According to DFT (r2SCAN), V6SnGe (space group Amm2) has a states at the Fermi level per eV per atom of its element (V 3d) of 0.89, a states at the Fermi level per eV per atom of its element (Sn 5s) of 0.008, a states at the Fermi level per eV per atom of its element (Sn 5p) of 0.12, a states at the Fermi level per eV per atom of its element (Ge 4s) of 0.010 and a states at the Fermi level per eV per atom of its element (Ge 4p) of 0.12.
At the DFT (r2SCAN) level, neutral V_Sn in shandite-type Co3Sn2S2 (lattice site 3a (0 0 0), μ_Sn at the Sn-rich limit) shows a unrelaxed formation energy of 2.58 eV and a change of net moment of -3.8 μB.
At the r2SCAN+D3(BJ) level, VSb3S8 (space group R-3m, #166) (at the lattice parameters of VSb3Se8) shows a magnetic moment of 0.16 μB/atom.
At the DFT (r2SCAN) level, CoInSb (space group F-43m, #216) shows a volume of 19.5 Å³/atom.
According to DFT (r2SCAN), Pd2PtTe2 (space group Ibam, #72) has a states at Fermi level with spin-orbit coupling of 0.67 per eV per atom.
According to hybrid DFT (HSE06), Ba2BiSnS5 (space group Cmc2_1, #36) has a calculated band gap of 0.00 eV.
At the DFT (r2SCAN) level, LaPdScSe3 (space group P2_1/m, #11) shows a bulk over shear modulus of 2.66, a longitudinal sound speed of 4.06 km/s, a transverse sound speed of 2.03 km/s, a mean sound speed of 2.28 km/s, a Debye temperature of 239 K and a minimum lattice thermal conductivity of 0.56 W/(m K).
According to DFT (r2SCAN), Yb4O4Se3 (space group C2/m, #12) has a states at the Fermi level per eV per atom of its element (Yb 5d) of 0.047, a states at the Fermi level per eV per atom of its element (Yb 4f) of 2.69, a states at the Fermi level per eV per atom of its element (O 2p) of 0.099 and a states at the Fermi level per eV per atom of its element (Se 4p) of 0.41.
According to DFT (r2SCAN), InTi3N2 (space group P6_3/mmc, #194) has a calculated band gap of 0.00 eV.
As measured, unstrained MnPd2In (Fm-3m) has an ordered moment of 4.3 μB (for Mn, by neutron diffraction). According to WC, MnPd2In (space group Fm-3m, #225) ((001) in-plane biaxial strain of +1.5%, no out-of-plane cell relaxation) has a density of states within about 0.2 eV of the Fermi level of 0.489 states/eV per atom, a mean Fermi velocity of 7.048 10⁵ m/s, a spin polarisation near the Fermi level of -21.79 % and a largest spin moment on one atom of 4.015 μB.
At the HSE06 with spin-orbit coupling level, Sc3AsTe3 (space group P2_1/m, #11) shows a calculated band gap of 0.00 eV.
At the DFT (PBEsol) level, AlPS2TeSe (space group P1, #1) (periodic 1/1 multilayer) shows a hole mass (harmonic mean over directions) of 0.757 m_e, a shear modulus (Hill average) of 12.71 GPa, a Young's modulus (Hill average) of 31.79 GPa, a highest zone-centre vibration of the computed cell of 500.5 cm⁻¹, a Poisson's ratio (Hill average) of 0.251 and a longitudinal speed of sound in a polycrystal of 3.272 km/s.
At the DFT (r2SCAN) level, Ba3Fe2Sn7 (space group Cmmm, #65) shows a magnetic moment of 0.00 μB/atom.
According to hybrid DFT (HSE06), NbFeSb(110) (space group F-43m, #216) (terminated by NbFeSb over NbFeSb, from the bulk band edges) has a surface electron affinity of 3.12 eV.
According to PBE+U, Ag6NiO4 (space group P63mc) has a formation energy of -0.24 eV/atom.
According to r2SCAN+rVV10, Pb_Ti (site 2 of 4) in Ti4CrCN4 (space group R3m, #160) (1 out of 16) (remark: doubtful: it includes the strain energy of another functional's geometry) has a substitution energy of 9.63 eV.
At the DFT (r2SCAN) level, EuHf(BO3)2 (space group R-3, #148) shows an energy above hull of 0.0 meV/atom, a cohesive energy of 6.96 eV/atom, a density of 6.15 g/cm³ and a formation energy with spin-orbit coupling of -3.161 eV/atom.
According to DFT (r2SCAN), RaGa2SiS6 (space group P1, #1) has a formation energy of -1.22 eV/atom.
According to DFT (r2SCAN), MnPd8Sn2 (space group Immm) has a states at the Fermi level of 0.33 per eV per atom.
At the DFT (r2SCAN) level, BaNiSi3 (space group Cmcm, #63) shows a quadrupole coupling size (Ni) of 3.35 MHz and a highest NQR line (Ni) of 1.87 MHz.
At the PET-OMAD-S (machine-learned potential) level, ordered InP0.25As0.5Sb0.25 (space group I-4, #82) shows a volume of 29.0 Å³/atom.
According to DFT (r2SCAN), LaPd2Cu (space group R-3m, #166) has an absorption of a small sphere in water (400 to 700 nm) of 17 μm²/μm³ and an absorption of a small sphere in water (700 to 1350 nm) of 6.5 μm²/μm³.
According to DFT (r2SCAN), MoNiPt (space group Imm2) has a resistivity times mean free path along worst axis of 16.9 ×10⁻¹⁶ Ω m².
According to r2SCAN with HSE06 band edges, S on Zn's site in defect chalcopyrite ZnGa2S4 (space group I-4) (in the growth that favours it most) (remark: further charges may be stable) has a formation energy with Fermi level at valence band top (charge +4) of 1.03 eV, a formation energy with Fermi level at valence band top (charge +3) of 0.67 eV, a formation energy with Fermi level at valence band top (charge +2) of 0.87 eV, a formation energy with Fermi level at valence band top (charge +1) of 1.07 eV, a formation energy with Fermi level at valence band top (charge 0) of 1.93 eV and a formation energy with Fermi level at valence band top (charge -1) of 4.07 eV.